First-principles data

## B2O4Zn (space group Cccm)
B3LYP results
theoretical lowest direct band-gap energy E_dir: 5.422 eV

## In5P2As3 (space group I-4m2)
SOGGA11 results
theoretical lowest direct band-gap energy E_dir: 0.145 eV
experiment: In5P2As3 (alloy, F-43m): band gap = 0.79 eV (film, 77 K, photoluminescence)

## potassium indium bromide (K3In2Br5) (space group I4/mmm)
Hartree-Fock results
theoretical lowest direct band-gap energy E_dir: 7.417 eV

## Al4Se3S3 (space group Cm), +1% uniaxial strain along [001]
GW (G0W0@r2SCAN) results
theoretical lowest direct band-gap energy E_dir: 2.831 eV

## ordered In0.25Al0.75N (space group P3m1), under an applied pressure of 16 GPa
MS2 results
theoretical lowest direct band-gap energy E_dir: 1.658 eV

## indium gallium aluminum antimonide (In4Ga3AlSb8) (space group P-4m2)
HSE06 results
theoretical lowest direct band-gap energy E_dir: 0.535 eV
median energy of optical transitions: 3.701 eV

## GaN4PZn2 (space group I-4), (100) slab, 11.1 Å slab
HSE06 results
theoretical lowest direct band-gap energy E_dir: 1.950 eV

## GeMgO3 (space group Pbca), (001) plane strained biaxially by -2.25%
MVS results
theoretical lowest direct band-gap energy E_dir: 4.332 eV
experiment: unstrained GeMgO3 (Pbca): optical gap = 5.68 eV (polycrystal, 295 K, diffuse reflectance)

## CaSnSeO6 (space group P312)
evGW0@PBEsol results
theoretical lowest direct band-gap energy E_dir: 5.139 eV

## iridium fluoride (IrF3) (space group R-3c), (11-20) slab, 4.9 Å slab
r2SCAN results
theoretical lowest direct band-gap energy E_dir: 0.708 eV

## CGe (space group R-3m), (0001) plane strained biaxially by -1.5%
SCAN+rVV10 results
theoretical lowest direct band-gap energy E_dir: 2.299 eV

## AsAu2Cs4P (space group Amm2), uniaxially strained by -2.4% along [100]
HSE06 results
theoretical lowest direct band-gap energy E_dir: 1.458 eV
harmonic mean of the directional hole effective masses: 0.961 m₀